First-principles data

According to vdW-DF2, L21 NbCo2Al (-0.5% uniaxial strain along [001]) has a V/N of 13.9 Å³ per atom.
According to r²SCAN, orthorhombic GeRuO4 (space group Cmmm, No. 65) has a V/N of 10.0 Å³ per atom.
At the SCAN+rVV10 level, triclinic C18H4Cl4As4S4 (space group P-1, No. 2) (at 1 GPa) shows a V/N of 14.7 Å³ per atom.
According to AM05, tetragonal Nb7Pb (space group I4/mmm, No. 139) has a V/N of 18.2 Å³ per atom.
Experimentally, C2H7AsO2 (C2/c) has a volume of 9.77 Å³/atom (200 K, diffraction). At the r2SCAN+rVV10 level, monoclinic cacodylic acid (C2H7AsO2) shows a V/N of 9.3 Å³ per atom.
According to r²SCAN, orthorhombic LaMn2GeN (space group Cmcm, No. 63) has a V/N of 16.7 Å³ per atom.
At the MS-B86bl level, tetragonal Ca2CuNiGe2 (space group P-4m2, No. 115) shows a V/N of 19.9 Å³ per atom.
According to r²SCAN, monoclinic CoRuP4 (space group P2/m, No. 10) has a V/N of 13.8 Å³ per atom.
Experiment gives GaS (P63/mmc) a volume of 21.57 Å³/atom (diffraction). According to r2SCAN+D4, beta-gallium monosulfide has a V/N of 21.6 Å³ per atom.
According to GGA-PBEsol, orthorhombic Nb2Al3 (space group Fdd2, No. 43) has a V/N of 16.1 Å³ per atom.
At the r²SCAN level, tetragonal BaSrTe2 (space group P4/mmm, No. 123) shows a V/N of 41.1 Å³ per atom.
According to r²SCAN, Au2Cu3 (space group Fdd2) has a V/N of 14.1 Å³ per atom.
At the r2SCAN+rVV10 level, Sm6US12 (space group R-3) shows a V/N of 25.1 Å³ per atom.
As measured, GeO2 (P42/mnm) has a volume of 9.26 Å³/atom (diffraction). At the r²SCAN level, tetragonal GeO2 (germanium(IV) oxide) (space group I-42d, No. 122) shows a V/N of 16.0 Å³ per atom.
At the GGA-PBEsol level, tetragonal Au2Cu (space group I4/mcm, No. 140) shows a V/N of 15.4 Å³ per atom.
At the PBEsol+D3(BJ) level, NaLi2AsBr6 (space group R-3) shows a V/N of 24.7 Å³ per atom.
According to r²SCAN, orthorhombic NbIrAgPt (space group Pmmm, No. 47) has a V/N of 15.8 Å³ per atom.
As measured, unstrained CdTe (F-43m) has a volume of 34.01 Å³/atom (diffraction). According to PBEsol+D3(BJ), wurtzite cadmium(II) telluride (+3% biaxial strain in the (11-20) plane) has a V/N of 34.1 Å³ per atom.
Experiment gives Cu3Sn (Cmcm) a volume of 14.29 Å³/atom (293 K, diffraction). According to SCAN, gamma-Cu3Sn (space group Fm-3m, No. 225) has a V/N of 13.9 Å³ per atom.
According to r²SCAN, tetragonal Sr2ScPt4Zn3 (space group P-4m2, No. 115) has a V/N of 20.1 Å³ per atom.
According to r²SCAN, Zr2SeS (space group P-3m1) has a V/N of 18.8 Å³ per atom.
At the Hartree-Fock level, trigonal Al2In3Ga3N8 (space group P3m1, No. 156) shows a V/N of 12.7 Å³ per atom.
At the r²SCAN level, rhombohedral RaCaSe2 (space group R-3m, No. 166) shows a V/N of 32.7 Å³ per atom.
At the r²SCAN level, orthorhombic Mn2Pt3Cu (space group Pmmm, No. 47) shows a V/N of 14.3 Å³ per atom.
According to r2SCAN+rVV10, monoclinic InGa2AlO6 (space group C2/c, No. 15) has a V/N of 10.9 Å³ per atom.
According to r²SCAN, Mg2Ni4AsP3 (space group Amm2) has a V/N of 13.7 Å³ per atom.
At the r2SCAN+U level, orthorhombic RbSnMoF6 (space group Imma, No. 74) shows a V/N of 18.1 Å³ per atom.
At the SG4 level, monoclinic Sn2BiSbSe2S3 (space group Cm, No. 8) shows a V/N of 26.0 Å³ per atom.
At the MACE-MPA-0 (machine-learned potential) level, orthorhombic SrCdCu4O6 (space group Pmm2, No. 25) (+1.2% biaxial strain in the (001) plane) shows a V/N of 13.2 Å³ per atom.
According to vdW-DF-cx, IrCuGa4 (space group P4/mmm) has a V/N of 16.9 Å³ per atom.
At the DFT-LDA level, tetragonal Ca2AuAg (space group P4/mmm, No. 123) shows a V/N of 22.1 Å³ per atom.
According to r2SCAN+U, rhombohedral Fe3TiSn2(PO4)6 (space group R3, No. 146) has a V/N of 12.9 Å³ per atom.